First-principles data

We ran SCAN on antiperovskite Ca₃OSn (#221) and found that its V/N is 22.4 Å3/atom. In the lab, it shows a volume of 22.59 Å³/atom (diffraction).
When holes in tetragonal Ag₃O₄P (#121) is calculated with HSE06 + spin-orbit coupling, the absolute Seebeck coefficient S(T = 600 K) at doping level N = 1e+18 cm⁻³ is 750 μV K⁻¹, the absolute Seebeck coefficient S(T = 600 K) at doping level N = 1e+19 cm⁻³ is 552 μV K⁻¹, the absolute Seebeck coefficient S(T = 600 K) at doping level N = 1e+20 cm⁻³ is 355 μV K⁻¹ and the absolute Seebeck coefficient S(T = 600 K) at doping level N = 1e+21 cm⁻³ is 168 μV K⁻¹.
When amorphous Co73Nb16Fe6Si5 is calculated with r²SCAN (remark: a learned potential made the glass; some cells are partly ordered), the harmonic cV at 500 K is 0.386 J g⁻¹ K⁻¹ and the harmonic cV at 600 K is 0.390 J g⁻¹ K⁻¹.
When amorphous Hf67Ti27Zn6 oxide is calculated with r2SCAN+rVV10 (remark: a learned potential made the glass), the Cahill minimum lattice thermal conductivity at room temperature is 0.93 W/mK, the Cahill-Pohl minimum thermal conductivity at high temperature is 1.0 W/mK, the longitudinal acoustic (LA) sound velocity vLA is 4.82 km/s and the transverse elastic wave velocity is 2.48 km/s.
When cubic CaSnZn (#216) is calculated with GGA-PBEsol, the electron-phonon resistivity at 300 K is 29.1 μΩ·cm.
We ran r2SCAN+U on monoclinic Cu₂O₄Sc (#15) and found that its shear modulus G is 79 GPa and its Young's modulus is 207 GPa.
We ran r²SCAN on a single copper impurity atom in orthorhombic PdYb₃ (#62) (remark: it replaces Pd; with a chemical potential of -2.06 eV for the replaced atom) and found that its enthalpy of dissolution of the solute from its elemental form is -0.48 eV.
We ran r²SCAN on Sc2ZnAl5 (Pbam) and found that its C44 is 84.1 GPa, its C55 is 84.3 GPa and its C66 is 72.6 GPa.
When zinc-blende BSb (structure from r2SCAN relaxation) is calculated with G0W0 from HSE06, the calculated Eg (direct) is 3.52 eV.
When tetragonal Ca₃In₂O₆ (#139) is calculated with HSE, the average electron effective mass is 0.34 m0.
When orthorhombic Mg₂Rh₃Sb (#65) is calculated with r²SCAN, the dNN(Rh–Sb) is 2.63 Å and the dNN(Mg–Rh) is 2.70 Å.
When triclinic Cl₆In₂LiTi (#2) is calculated with r2SCAN+U, the energy above hull (E_hull) is 2 meV per atom and the volumetric mass density is 3.37 g/cm^3.